Computed values

Experiment gives RuV (Pm-3m) a volume of 13.50 Å³/atom (diffraction).
Q: What does PET-OMat-S (machine-learned potential) give for B2 RuV?
A: The atomic volume is 13.6 Å³ per atom.

Task: estimate the PET-MAD-S 1.6+D3(BJ) (machine-learned potential) result for Li2NaSb in No. 225 (at 2.5 GPa).
Answer: atomic volume 17.5 Å³ per atom